MnSc₂HfS₆ (R3, #146), temperature: 600 K by DFT-r2SCAN -> median mean free path of heat-carrying phonons 17 nm, median group speed of heat-conducting phonon modes 2.6 km s⁻¹, median heat-carrier lifetime 5.7 ps
Zr3N4 (Pnma) by AMSET without the carriers' screening of phonons (r2SCAN's bands fitted to HSE06's, with spin-orbit coupling) -> relative contribution of polar optical phonons to hole scattering in the pure crystal at 600 K 98 %, p-type power factor anisotropy at 600 K (AMSET, best-axis peak over worst-axis value at the same doping) 1.8, peak thermoelectric power factor (PF) for holes along the most favorable axis calculated with AMSET at 600 K 4.8 μW/(cm K²), p-type conductivity at p = 10¹⁹ cm⁻³ and 600 K (AMSET) 17 S/cm, μh (p = 10¹⁹ cm⁻³, 600 K, AMSET) 11 cm²/Vs
BaMg₂Al (Cmcm, #63) by DFT-r2SCAN -> NN Mg–Al separation 2.89 Å, NN Ba–Al separation 3.55 Å
CrNi₂ (Cmcm, #63) by DFT-PBEsol -> calculated band gap Eg 0.0 eV
Sb₂S₃ (C2/m, #12), F incorporated on the S sublattice, 4i, frac. coords. 0.43 0 0.15, growth conditions minimizing the defect's E_form by r2SCAN+rVV10 with HSE06 band edges (remark: further charges may be stable) -> E_form at the VBM (q = +1) -0.50 eV, E_form at the VBM (q = 0) 0.89 eV, E_form at the VBM (q = -1) 2.21 eV
TmB₂C₂ (P4/mbm, #127) by r2SCAN, at 300 K with vibrations -> r2SCAN volume at 300 K including vibrational effects 9.90 Å³/atom [observed: volume = 9.86 Å³/atom (diffraction)]
BiMoO₄ (Pnc2, #30) by r2SCAN+U shifted to the HSE06 gap -> calculated absorption onset energy minus bandgap 0.17 eV, photon energy hν at the 10 per micron onset of direct absorption 3.04 eV, direct-transition absorption coefficient α(589 nm) 2.7 per μm, ideal solar cell efficiency for a 0.5 μm thick absorber with direct absorption only 26.9 %
Ni₃Ge₀.₇₅Sn₀.₂₅ (Pm3̄m, #221), random solid solution by DFT-r2SCAN -> mixing enthalpy 11.3 meV/atom, regular solution parameter Ω 0.240 eV per shared site, density ρ 9.47 g/cc, departure of the cell volume from Vegard's law (positive if larger) 0.2 %